Hf3Ti2Pt3 in P6_3/mcm, neutral hafnium self-interstitial, 32-atom simulation cell
functional: r2SCAN meta-GGA
DOS near EF (about ±0.4 eV): 0.866 states/eV per atom

URuSn in P31m, neutral tin vacancy, 27-atom simulation cell
functional: PBEsol+D3(BJ)-ATM
DOS near EF (about ±0.4 eV): 1.918 states/eV per atom
degree of spin polarisation around EF: 51.62 %
cell spin magnetic moment: 11.67 Bohr magnetons
highest spin magnetic moment among all atomic sites: 1.510 Bohr magnetons

TiCu2Al in P6_3/mmc, platinum incorporated on the copper sublattice, 1 in every 16 substituted
functional: MS-PBEl
DOS near EF (about ±0.4 eV): 0.444 states/eV per atom

FeCo7 in Fm-3m, Al substituting for Fe, 1 in 4
functional: DFT (PBEsol)
DOS near EF (about ±0.4 eV): 1.165 states/eV per atom
degree of spin polarisation around EF: -50.12 %
cell spin magnetic moment: 51.18 Bohr magnetons
highest spin magnetic moment among all atomic sites: 2.477 Bohr magnetons

CuAu-I-type MnPt
functional: rSCAN
DOS near EF (about ±0.4 eV): 0.343 states/eV per atom
highest spin magnetic moment among all atomic sites: 4.017 Bohr magnetons
measured: ordered moment = 4.3 μB (powder, for Mn, 295 K, neutron diffraction)

Hf2V3Fe in R-3m
functional: HSE06 hybrid DFT
DOS near EF (about ±0.4 eV): 0.729 states/eV per atom

Sc3Pd2Al3Si in P31m, neutral antisite palladium on the scandium sublattice, 54-atom simulation cell
functional: HSE06 hybrid DFT
DOS near EF (about ±0.4 eV): 0.302 states/eV per atom

ScAu4Zn3 in P4/mmm, neutral Zn vacancy (site 2 of 3), 32-atom cell
functional: HSE06 hybrid DFT
DOS near EF (about ±0.4 eV): 0.279 states/eV per atom

BaPtGe in P2_13, ε_biax = -3% in the (001) plane, all other strains zero
functional: DFT (PBEsol)
DOS near EF (about ±0.4 eV): 0.283 states/eV per atom
strain-induced change in total energy: 25.53 meV per atom
avg. in-plane stress (+ = tension): -5.607 GPa

In5AlAs6 in P-1, neutral aluminum self-interstitial, 36-atom simulation cell
functional: HISS
DOS near EF (about ±0.4 eV): 0.305 states/eV per atom

La4Rh in I4_1/amd, strontium incorporated on the lanthanum sublattice, 1 in every 24 substituted
functional: HSE06 hybrid DFT
DOS near EF (about ±0.4 eV): 0.924 states/eV per atom

Zr2Ti2Mn3Rh in P4mm, 2 + 2 superlattice
functional: r2SCAN meta-GGA
remark: doubtful
DOS near EF (about ±0.4 eV): 0.873 states/eV per atom
degree of spin polarisation around EF: -33.55 %
highest spin magnetic moment among all atomic sites: 3.530 Bohr magnetons

Y2Sc4Ge3O2 in I4/mmm, silicon incorporated on the germanium sublattice (9-fold site), Si doping level: 16.7%
functional: r2SCAN meta-GGA
DOS near EF (about ±0.4 eV): 0.499 states/eV per atom

TaW3S5Se3 in P1
functional: GFN1-xTB (tight binding)
DOS near EF (about ±0.4 eV): 0.386 states/eV per atom

Mg2IrSi2 in P4/mbm, neutral silicon self-interstitial, 40-atom simulation cell
functional: HSE06 hybrid DFT
DOS near EF (about ±0.4 eV): 0.139 states/eV per atom

Zr6Sn2O in P4/mnc
functional: r²SCAN+SOC
DOS near EF (about ±0.4 eV): 0.638 states/eV per atom